Xenon has no positive electron affinity: its atomic anion is unbound.

What is the electron affinity of cesium? It is 0.47 eV.

Barium's electron affinity is 0.14 eV.

Tables give the electron affinity of lanthanum as 0.56 eV.

Cerium's electron affinity is 0.60 eV.

For praseodymium, the electron affinity is 0.11 eV.

The measured electron affinity of neodymium is 0.097 eV.

What is the electron affinity of europium? It is 0.12 eV.

Gadolinium's electron affinity is 0.21 eV.

Tables give the electron affinity of terbium as 0.13 eV.